ScIn3S6 (space group R-3)
functional: TM
remark: doubtful: it includes the strain energy of another functional's geometry
energy relative to the R3 order: -8.950 meV/atom

YAlGeO5 (space group Pbam)
functional: r²SCAN
gap slope with pressure: 32.7 meV/GPa
calculated gap slope with log volume: -6.40 eV
calculated least direct gap slope with log volume: -6.40 eV
hydrostatic bulk modulus: 196 GPa

NaSmGeO4 (space group Pnma)
functional: r²SCAN
bulk over shear modulus: 2.13
longitudinal sound speed: 5.36 km/s
transverse sound speed: 2.88 km/s
mean sound speed: 3.22 km/s
Debye temperature: 393 K
minimum lattice thermal conductivity: 1.0 W/(m K)

Cu2ZnNiO5 (space group P2/m)
functional: r2SCAN+U
formation energy: -1.02 eV per atom

Li2Ba3Cd2As4 (space group P-3m1)
functional: r2SCAN+rVV10
energy above hull: 28 meV/atom
cohesive energy: 3.27 eV/atom
density: 5.31 g/cm³

SrRh2(P2O7)2 (space group P-1)
functional: r²SCAN
distance to the next valence band: 0.08 eV

Y4C2TeSe (space group P-6m2)
functional: r²SCAN
shear modulus: 65.0 GPa
Young's modulus: 159 GPa
Poisson ratio: 0.23
density: 5.69 g/cm³
hydrostatic bulk modulus: 97.0 GPa
universal anisotropy index: 0.03

Sc4AsPTe2 (space group P2/m)
functional: r²SCAN
shear modulus: 54.1 GPa
Young's modulus: 133 GPa
Poisson ratio: 0.23
density: 5.01 g/cm³
hydrostatic bulk modulus: 80.9 GPa
universal anisotropy index: 0.39

stillwellite-type BaBPO5
functional: r²SCAN
volume: 12.8 Å³ per atom
experimental value: volume = 12.77 Å³/atom (diffraction)

BaSr2MgSi2O8 (space group P-3m1), vacant O site, Wyckoff position 6i (0.18, 0.82, 0.68), at the chemical potential limit that most favours the defect
functional: r2SCAN with HSE06 band edges
remark: further charges may be stable
formation energy with Fermi level at valence band top (charge +2): -5.48 eV
formation energy with Fermi level at valence band top (charge +1): -1.86 eV
formation energy with Fermi level at valence band top (charge 0): 1.31 eV
formation energy with Fermi level at valence band top (charge -1): 7.67 eV
formation energy with Fermi level at valence band top (charge -2): 13.95 eV

Nb2Pd9In (space group P4/mmm)
functional: r²SCAN
hydrostatic bulk modulus: 189 GPa

RbLaW2O8 (space group C2/m), La antisite on the Rb site
functional: HSE06
transition level above valence band (+2/+1): 3.97 eV
transition level below conduction band (+2/+1): 1.23 eV
transition level above valence band (+1/-1): 4.25 eV
transition level below conduction band (+1/-1): 0.95 eV

BaCu2Sb4 (space group Fddd)
functional: r2SCAN+rVV10
field gradient Vzz (Ba): 7.53 ×10²¹ V/m²
field gradient's asymmetry (Ba): 0.07
quadrupole coupling size (Ba): 42.9 MHz
highest NQR line (Ba): 21.5 MHz
field gradient Vzz (Cu): 2.23 ×10²¹ V/m²
field gradient's asymmetry (Cu): 0.17

NaMoO3(IO3) (space group P2_1)
functional: r²SCAN
volume: 14.9 Å³ per atom

K2CdO2 (space group Pbcn)
functional: r²SCAN
remark: without LO-TO splitting
highest zone-center phonon: 448 cm⁻¹

NaCaAs (space group F-43m)
functional: r²SCAN
r2SCAN gap without the coupling: 2.14 eV

Ge3Si7 (space group R3m)
functional: GFN1-xTB (tight binding)
transverse speed of sound in a polycrystal: 3.721 km/s
elastic Debye temperature: 436.1 K

BaZrO3(100) (Pm-3m)/TiS2(0001) (P-3m1) heterojunction
functional: r2SCAN+rVV10 with HSE06 band edges
valence offset (film less substrate): -0.74 eV
conduction offset (film less substrate): 3.33 eV

sillenite Bi12SiO20
functional: r²SCAN
remark: signs depend on the cell's orientation
second-harmonic coefficient (d14): 1.23 pm/V

La2Sc3In2N7 (space group R3m)
functional: GGA-PBEsol
remark: without LO-TO splitting
highest zone-center phonon: 566 cm⁻¹

ZrSn2 (space group I4/mcm)
functional: r2SCAN+D3(BJ)+SOC
formation energy: -0.28 eV per atom

ZrNb4Ru5 (space group P4/mmm)
functional: r²SCAN
states at the Fermi level per eV per atom of its element (Zr 4d): 0.45
states at the Fermi level per eV per atom of its element (Nb 4d): 1.26
states at the Fermi level per eV per atom of its element (Ru 4d): 0.82

AgIn2SbTe2 (space group Cmc2_1)
functional: r2SCAN and r2SCAN+rVV10
electronic permittivity: 13.1
ionic permittivity: 3.12
refractive index: 3.62
birefringence: 0.492
reflectance below the gap: 0.322
electronic polarisability: 39.2 Å³ per formula unit

amorphous Al46Zr38Hf16 oxide
functional: r2SCAN+rVV10
remark: a learned potential made the glass
electronic dielectric constant: 3.96
static dielectric constant: 16.9